{"compound": "chalcostibite copper antimony disulfide", "space_group": "Pnma, No. 62", "system": "uniaxially strained by -1% along [001]", "experimental value": "unstrained CuSbS2 (Pnma): thermal conductivity = 1.5 W/(m K) (300 K)", "method": "r²SCAN", "lowest zone-center optical phonon frequency (negative if imaginary) [cm^-1]": 34.54, "lattice thermal conductivity at room temperature, averaged over x, y and z [W/(m K)]": 3.255, "κl,avg (300 K, no isotope scattering) [W/(m K)]": 3.265}
{"compound": "Cd3Zn2Te5", "space_group": "R3m", "system": "+3% uniaxial strain along [11-20], other dimensions held", "method": "Stillinger-Weber (force field)", "lowest zone-center optical phonon frequency (negative if imaginary) [cm^-1]": 28.70}
{"compound": "CoNi2Pd", "space_group": "P4/mmm, No. 123", "method": "PET-OMat-S (machine-learned potential)", "lowest zone-center optical phonon frequency (negative if imaginary) [cm^-1]": 144.8}
{"compound": "rock-salt InN", "space_group": "Fm-3m", "system": "+3% uniaxial strain along [110], other dimensions held", "method": "GFN1-xTB (tight binding)", "lowest zone-center optical phonon frequency (negative if imaginary) [cm^-1]": 224.3}
{"compound": "CuMgRhSn", "space_group": "F-43m, No. 216", "method": "BEEF-vdW", "lowest zone-center optical phonon frequency (negative if imaginary) [cm^-1]": 99.81}
{"compound": "C2MoSc", "space_group": "P6_3/mmc, No. 194", "method": "PET-MAD-S 1.6 (machine-learned potential)", "lowest zone-center optical phonon frequency (negative if imaginary) [cm^-1]": 128.6}
{"compound": "CoNi4Pd", "space_group": "Cmmm, No. 65", "method": "EAM (force field)", "lowest zone-center optical phonon frequency (negative if imaginary) [cm^-1]": 146.9}
{"compound": "AsRhZr", "space_group": "F-43m, No. 216", "method": "PET-OMat-S (machine-learned potential)", "lowest zone-center optical phonon frequency (negative if imaginary) [cm^-1]": 182.5, "lattice thermal conductivity at room temperature, averaged over x, y and z [W/(m K)]": 19.30, "κl,avg (300 K, no isotope scattering) [W/(m K)]": 19.70}
{"compound": "Ag4Pd2Y", "space_group": "I4/mmm, No. 139", "method": "PBEsol", "lowest zone-center optical phonon frequency (negative if imaginary) [cm^-1]": 63.92}
{"compound": "alpha-BaZrP2O8", "space_group": "C2/m", "method": "r²SCAN+D3(BJ)", "lowest zone-center optical phonon frequency (negative if imaginary) [cm^-1]": 43.04, "average ε∞": 2.911, "mean long-wavelength refractive index": 1.706}
{"compound": "Ru2Ta2W", "space_group": "I4mm, No. 107", "method": "PBEsol", "lowest zone-center optical phonon frequency (negative if imaginary) [cm^-1]": 36.38}
{"compound": "ClIrTe", "space_group": "P3m1, No. 156", "method": "PET-MAD-S 1.6+D3(BJ) (machine-learned potential)", "lowest zone-center optical phonon frequency (negative if imaginary) [cm^-1]": 160.5, "lattice thermal conductivity at room temperature, averaged over x, y and z [W/(m K)]": 14.21, "κL perpendicular to c at room temperature [W/(m K)]": 20.56, "lattice thermal conductivity κL along c at room temperature [W/(m K)]": 1.526, "κl,avg (300 K, no isotope scattering) [W/(m K)]": 14.45}
{"compound": "Ge3STe5", "space_group": "P3m1", "method": "rVV10", "lowest zone-center optical phonon frequency (negative if imaginary) [cm^-1]": -64.08}
{"compound": "Ta2FeCoPt4", "space_group": "Cmmm", "method": "PET-OMat-S (machine-learned potential)", "lowest zone-center optical phonon frequency (negative if imaginary) [cm^-1]": 65.74}
{"compound": "BaSrPF", "space_group": "P4/nmm", "method": "PBEsol", "lowest zone-center optical phonon frequency (negative if imaginary) [cm^-1]": 30.71, "average ε∞": 6.253, "mean long-wavelength refractive index": 2.501}
{"compound": "AgSbSn", "space_group": "Amm2, No. 38", "method": "PET-OMat-S (machine-learned potential)", "remark": "doubtful: it relaxed to a cell whose proportions differ from the given one's by over 8%", "lowest zone-center optical phonon frequency (negative if imaginary) [cm^-1]": 15.74}
{"compound": "PtRu3", "space_group": "Pm-3m, No. 221", "method": "PET-OMat-S (machine-learned potential)", "lowest zone-center optical phonon frequency (negative if imaginary) [cm^-1]": 111.9}
{"compound": "GePt2SnTi2", "space_group": "R3m, No. 160", "method": "LDA", "lowest zone-center optical phonon frequency (negative if imaginary) [cm^-1]": 82.24}
{"compound": "CuO2Sc", "space_group": "P-42_1m, No. 113", "method": "MACE-MPA-0 (machine-learned potential)", "lowest zone-center optical phonon frequency (negative if imaginary) [cm^-1]": 51.69}
{"compound": "TiMo2", "space_group": "Cmmm", "system": "on the lattice of TiNb2", "method": "r²SCAN", "lowest zone-center optical phonon frequency (negative if imaginary) [cm^-1]": 109.1}
{"compound": "zinc orthostannate", "space_group": "I4_1/amd, No. 141", "system": "under 9 GPa pressure", "experimental value": "Zn2SnO4 (Fd-3m): electronic permittivity = 4.13 (film, optical reflectance); Zn2SnO4 (Fd-3m) at ambient pressure: refractive index = 2", "method": "r²SCAN+D3(BJ)-ATM", "lowest zone-center optical phonon frequency (negative if imaginary) [cm^-1]": -96.69, "average ε∞": 4.726, "mean long-wavelength refractive index": 2.174}
{"compound": "Al2Hf3Li", "space_group": "P4/mmm, No. 123", "method": "PET-MAD-S 1.6 (machine-learned potential)", "lowest zone-center optical phonon frequency (negative if imaginary) [cm^-1]": 63.89}
{"compound": "CsNa2As", "space_group": "R-3m", "method": "PBEsol", "lowest zone-center optical phonon frequency (negative if imaginary) [cm^-1]": 29.03}
{"compound": "BrC2CsN2", "space_group": "R-3m, No. 166", "method": "PBEsol", "lowest zone-center optical phonon frequency (negative if imaginary) [cm^-1]": -90.70, "average ε∞": 2.205, "mean long-wavelength refractive index": 1.485, "birefringence Δn (ne − no)": 0.390}